crystal  symmetry  system  functional  remark  result  observed
Sc2Ge2O7  Fd-3m  -  PBE0  -  ΔH$_{f}$ -2.7 eV per atom  -
Pt$_{2}$Pd$_{2}$Ta$_{3}$  Cmmm, #65  -  r²SCAN  -  N(E$_{F}$) 0.54 per eV per atom  -
SnZrS$_{4}$ (110)  Imma, #74  10.3 Å thick layer  GGA-PBEsol  -  surface electron affinity χ 5.1 eV  -
Sn$_{2}$Cu$_{2}$Pr  P4/nmm, #129  -  r²SCAN  -  cell volume per atom 21 Å3/atom  -
AlV$_{11}$  Immm, #71  -  r²SCAN  -  stiffness matrix element C$_{44}$ 41.0 GPa; stiffness matrix element C$_{55}$ 56.1 GPa; stiffness matrix element C$_{66}$ 43.2 GPa  -
AgCaP  P$\bar{6}$2m, #189  -  r²SCAN  -  cell volume per atom 20 Å3/atom  volume 19.93 Å³/atom (diffraction)
In$_{4}$IrRhSc$_{2}$  Amm2, #38  -  r²SCAN  -  3d orbital population per Sc atom (occupied states) 1.7; mean energy of the filled scandium 3d states measured from the Fermi level -2.17 eV; 4d orbital population per Rh atom (occupied states) 8.5; mean energy of the filled rhodium 4d states measured from the Fermi level -2.50 eV; 5d orbital population per Ir atom (occupied states) 8.2; mean energy of the filled iridium 5d states measured from the Fermi level -2.62 eV  -
titanite-type CaSi$_{2}$O$_{5}$  -  -  M06  -  calculated minimum direct band gap 8.051 eV  -
Y4MgAu5  P4/mmm  -  r²SCAN  -  EFG V$_{zz}$ (Mg) -0.14 ×10²¹ V/m²; η of the EFG at Mg 0.00; absolute value of eQV_zz/h at the magnesium nucleus 0.677 MHz; highest-frequency Mg NQR line 0.203 MHz  -
Pd$_{3}$Sc$_{2}$Si  P6$_{3}$/mmc, #194  -  r²SCAN  metallic, and in good metals electrons carry most of the heat  K/G 2.38; v$_{l}$ 5.60 km s⁻¹; speed of sound (transverse waves) 2.91 km s⁻¹; average sound velocity 3.25 km s⁻¹; characteristic Debye temperature Θ 381 K; minimum lattice thermal conductivity κ$_{min}$ 0.98 W/(m·K)  -
Li$_{2}$Mg$_{2}$S$_{3}$O$_{12}$  Pbcn, #60  O vacancy, Wyckoff position 8d at (0.18, 0.17, 0.74)  r²SCAN with HSE06 band edges  further charges may be stable  luminescence band width at 300 K for capture of an electron by the defect with charge +1 1.06 eV  -
DyHoO2Te  P21/m  -  r²SCAN shifted to the HSE06 gap  4f levels left out  absorption threshold for vertical transitions at α = 1 μm⁻¹ 3.42 eV; calculated offset of the absorption onset above the band gap 0.78 eV; absorption threshold for vertical transitions at α = 10 μm⁻¹ 4.03 eV; direct absorption coefficient at 589 nm 0.00 per μm; maximum theoretical PV efficiency for a 0.5-micrometer-thick absorber (direct absorption only) 1.4 %  -
InFe  P6/mmm, #191  -  HSE  -  lowest zone-center optical phonon frequency (negative if imaginary) 29.26 cm-1  -
YAl3O6  C2/c  at 300 K  r²SCAN  -  lattice thermal conductivity κ$_{L}$ 8.3 W/(m·K); k$_{L}$ (no isotope scattering) 8.3 W/(m·K); lattice thermal conductivity including grain-boundary scattering (100 nm grains) 5.7 W/(m·K); phonon thermal diffusivity 3.1 mm²/s; C$_{V}$ 2.64 MJ/(m³ K); anharmonic phonon linewidth as a percentage of phonon frequency (weighted by heat capacity) 1.5  -
ordered Ta$_{0.5}$Nb$_{0.5}$P  Imm2, #44  -  r²SCAN  metallic, and in good metals electrons carry most of the heat  K/G 1.67; v$_{l}$ 6.47 km s⁻¹; speed of sound (transverse waves) 3.73 km s⁻¹; average sound velocity 4.14 km s⁻¹; characteristic Debye temperature Θ 491 K; minimum lattice thermal conductivity κ$_{min}$ 1.2 W/(m·K)  -
La$_{2}$CuO$_{6}$  P$\bar{1}$, #2  -  r²SCAN+U+rVV10  -  ρ 6.53 g/cm^3; E$_{hull}$ (compound itself excluded from the hull) 114 meV per atom  -
Pt3Sn(111) on GeO2(100) (rutile structure)  -  -  r²SCAN+rVV10  this method failed a lab check: a work of adhesion's change between two substrates  interface separation energy 0.46 J m-2; min(W$_{sep}$, 2γ_metal) 0.46 J m-2; wetting angle 137 °  -
AuCuF6  R-3  -  r²SCAN  -  lowest zone-center optical phonon frequency (negative if imaginary) 78.35 cm-1  -
NdCo2As2  I4/mmm  -  r²SCAN  -  unscreened Drude plasma energy 4.15 eV; minimum unscreened plasma energy over polarizations 3.74 eV; lowest bulk plasmon energy 17.65 eV; solar-weighted absorptance of an optically thick sample 48 %; luminous transmittance T$_{lum}$ for a 10 nm thin film 32 %; hyperbolic window width 0.00 eV  -
ZnCd$_{2}$Te$_{3}$  Cc, #9  -  HSE06 with spin–orbit coupling  -  undoped electrical conductivity over relaxation time at 900 K 0.00044 ×10¹⁸ per Ω m s  -
Cr$_{2}$CdRb$_{3}$Cl$_{9}$  P$\bar{3}$m1, #164  -  HSE  -  max abs(m) in Cr atomic spheres 3.50 Bohr magnetons  -
IrFeNbMg  F$\bar{4}$3m, #216  -  r²SCAN  -  size of the spin moment per iron atom with spin-orbit interaction included 2.53 Bohr magnetons; size of the spin moment per iridium atom with spin-orbit interaction included 0.20 Bohr magnetons  -
NaBeN  Cmce  -  r²SCAN  -  absolute value of eQV_zz/h at the beryllium nucleus 1.60 MHz; highest-frequency Be NQR line 0.804 MHz; EFG V$_{zz}$ (N) 3.97 ×10²¹ V/m²; η of the EFG at N 0.28; absolute value of eQV_zz/h at the nitrogen nucleus 1.96 MHz; highest-frequency N NQR line 1.61 MHz  -
IrRhMgY  F$\bar{4}$3m, #216  -  r²SCAN  -  Y 4d projected DOS at the Fermi level (states/eV per Y atom) 0.35; Rh 4d projected DOS at the Fermi level (states/eV per Rh atom) 0.49; Ir 5d projected DOS at the Fermi level (states/eV per Ir atom) 0.45  -